Calculations on TaTiVSi6 [Fmm2] with r²SCAN yield an intrinsic resistivity at 300 K of 24.3 μΩ·cm.

In experiments on PdCoO2 (R-3m), the resistivity is 1070 μΩ cm (single crystal, along c, 300 K). With PBEsol, we obtain for delafossite PdCoO2 [R-3m] an intrinsic resistivity at 300 K of 4.4 μΩ·cm.

With PBEsol, we obtain for Ir2Ti2La [I4/mmm] an intrinsic resistivity at 300 K of 39.7 μΩ·cm.

With PBEsol, we obtain for ZnIrSc2 [Fm-3m] an intrinsic resistivity at 300 K of 17.5 μΩ·cm.

With r²SCAN, we obtain for NiLuGe2 [Cmcm] an intrinsic resistivity at 300 K of 26.0 μΩ·cm.

Calculations on Hf2CAs [P63/mmc] with PBEsol yield an intrinsic resistivity at 300 K of 40.3 μΩ·cm.

Calculations on Pd5CdAs [P4/mmm] (on the lattice of Pd5InAs) with r²SCAN yield an intrinsic resistivity at 300 K of 8.7 μΩ·cm.

Calculations on Hf3IrAl3Si2 [P-62m] with r²SCAN yield an intrinsic resistivity at 300 K of 130.6 μΩ·cm.

Calculations on Cu2DyGe2 [I4/mmm] with r²SCAN yield an intrinsic resistivity at 300 K of 13.7 μΩ·cm.

With r²SCAN, we obtain for SrCaPt2Ga4 [Amm2] an intrinsic resistivity at 300 K of 27.4 μΩ·cm.

Calculations on Al4RhLaSi2 [P4/mmm] with r²SCAN yield an intrinsic resistivity at 300 K of 34.3 μΩ·cm.

With r²SCAN, we obtain for PtBa [P63/mmc] an intrinsic resistivity at 300 K of 28.0 μΩ·cm.

Calculations on PtHoSi [Pnma] with r²SCAN yield an intrinsic resistivity at 300 K of 32.1 μΩ·cm.

With r²SCAN, we obtain for Cu4ZnRh [F-43m] (fixed RhAuCu4 cell) an intrinsic resistivity at 300 K of 20.1 μΩ·cm.

With r²SCAN, we obtain for Ru3W [Pmmn] an intrinsic resistivity at 300 K of 27.2 μΩ·cm.

Calculations on CaZnSi [Imma] with PBEsol yield an intrinsic resistivity at 300 K of 16.5 μΩ·cm.

When Th (Fm-3m) is measured, the resistivity is 15 μΩ cm (295 K). Calculations on Th [Fm-3m] with r²SCAN yield an intrinsic resistivity at 300 K of 13.0 μΩ·cm.

With PBEsol, we obtain for RhLaSi2 [R-3m] an intrinsic resistivity at 300 K of 31.1 μΩ·cm.

Calculations on Al3PtTaTi [Amm2] with PBEsol yield an intrinsic resistivity at 300 K of 20.5 μΩ·cm.

Calculations on Sn3AgSr [I4mm] with PBEsol yield an intrinsic resistivity at 300 K of 29.4 μΩ·cm.

Calculations on Sc2N [R-3m] with PBEsol yield an intrinsic resistivity at 300 K of 36.7 μΩ·cm.

With r²SCAN, we obtain for ordered Mg0.75Zn0.25Zr3 [P4/mmm] an intrinsic resistivity at 300 K of 110.0 μΩ·cm.

In experiments on unstrained W (Im-3m), the resistivity is 5.65 μΩ cm (bulk). With r²SCAN, we obtain for bcc wolfram (uniaxial strain ε = +0.75% along [110]) an intrinsic resistivity at 300 K of 5.1 μΩ·cm.

With r²SCAN, we obtain for Ta2W4Ru [R-3m] an intrinsic resistivity at 300 K of 16.0 μΩ·cm.

With PBEsol + spin-orbit coupling, we obtain for Au2CaSi2 [I4/mmm] an intrinsic resistivity at 300 K of 15.0 μΩ·cm.

Experimentally, unstrained Ti (P63/mmc) has a resistivity of 42 μΩ cm (293 K, handbook value). With PBEsol, we obtain for hexagonal close-packed titanium (uniaxial strain ε = +1% along [0001]) an intrinsic resistivity at 300 K of 46.9 μΩ·cm.

Calculations on B2 AgY with r²SCAN yield an intrinsic resistivity at 300 K of 18.2 μΩ·cm.

With PBEsol, we obtain for Ga2Zn2LaBa [P-3m1] an intrinsic resistivity at 300 K of 48.2 μΩ·cm.

Calculations on Ta3Ti3Ge2Si [P-62m] (on the lattice of Zr3Ti3Ge2Si) with r²SCAN (remark: doubtful) yield an intrinsic resistivity at 300 K of 220.9 μΩ·cm.

Calculations on Ru3AuAl4 [Pmmm] with PBEsol yield an intrinsic resistivity at 300 K of 4.3 μΩ·cm.

With PBEsol, we obtain for Ti2Si [Immm] (on the lattice of Ti2Ga) an intrinsic resistivity at 300 K of 30.9 μΩ·cm.

As measured, unstrained Al (Fm-3m) has a resistivity of 2.65 μΩ cm (bulk metal). Calculations on aluminium [Fm-3m] (uniaxially strained by -3.6% along [111], zero transverse strain) with r²SCAN yield an intrinsic resistivity at 300 K of 1.8 μΩ·cm.